Boltzmann equation in r2SCAN+rVV10 run on orthorhombic In4BiP3 [Amm2, no. 38] (remark: without scattering by electrons; metallic, and in good metals electrons carry most of the heat; the lattice part leaves out scattering by electrons, so may be too high) finished: ratio of the best direction's lattice thermal conductivity to the worst's at 300 K by the Boltzmann equation in r2SCAN = 1.38, lattice thermal conductivity in its worst direction at 300 K by the Boltzmann equation in r2SCAN = 6.04 W/(m K), mean lattice thermal conductivity in r2SCAN with dispersion forces at 300 K = 6.85 W/(m K)
Boltzmann equation in r2SCAN run on tetragonal BaInGeF [P4/nmm, no. 129] (remark: without scattering by electrons; metallic, and in good metals electrons carry most of the heat; the lattice part leaves out scattering by electrons, so may be too high) finished: ratio of the best direction's lattice thermal conductivity to the worst's at 300 K by the Boltzmann equation in r2SCAN = 2.04, lattice thermal conductivity in its worst direction at 300 K by the Boltzmann equation in r2SCAN = 1.70 W/(m K), mean lattice thermal conductivity at 300 K by the Boltzmann equation in r2SCAN = 2.87 W/(m K), mean lattice thermal conductivity in r2SCAN at 300 K in grains of 20 nm = 1.36 W/(m K)
Boltzmann equation in r2SCAN+rVV10 run on tetragonal ZnMnAl4Se8 [P-4, no. 81] (remark: without scattering by spins) finished: ratio of the best direction's lattice thermal conductivity to the worst's at 300 K by the Boltzmann equation in r2SCAN = 1.15, lattice thermal conductivity in its worst direction at 300 K by the Boltzmann equation in r2SCAN = 6.48 W/(m K), mean lattice thermal conductivity in r2SCAN with dispersion forces at 300 K = 6.8 W/(m K)
Boltzmann equation in r2SCAN run on ErWB4 [P6/mmm] (remark: without scattering by electrons; metallic, and in good metals electrons carry most of the heat; the lattice part leaves out scattering by electrons, so may be too high) finished: ratio of the best direction's lattice thermal conductivity to the worst's at 300 K by the Boltzmann equation in r2SCAN = 2.13, lattice thermal conductivity in its worst direction at 300 K by the Boltzmann equation in r2SCAN = 23.93 W/(m K), mean lattice thermal conductivity in r2SCAN at 300 K = 41.9 W/(m K)
Boltzmann equation in r2SCAN run on calcite-type ScBO3 [R-3c] finished: ratio of the best direction's lattice thermal conductivity to the worst's at 300 K by the Boltzmann equation in r2SCAN = 1.07, lattice thermal conductivity in its worst direction at 300 K by the Boltzmann equation in r2SCAN = 17.16 W/(m K), mean width of the phonons, as a share of their frequency, in r2SCAN at 300 K = 1.1 %, mean lattice thermal conductivity at 300 K by the Boltzmann equation in r2SCAN = 17.94 W/(m K) [experiment: thermal conductivity 23 W/(m K) (along c, 300 K, absolute steady-state longitudinal heat flow)]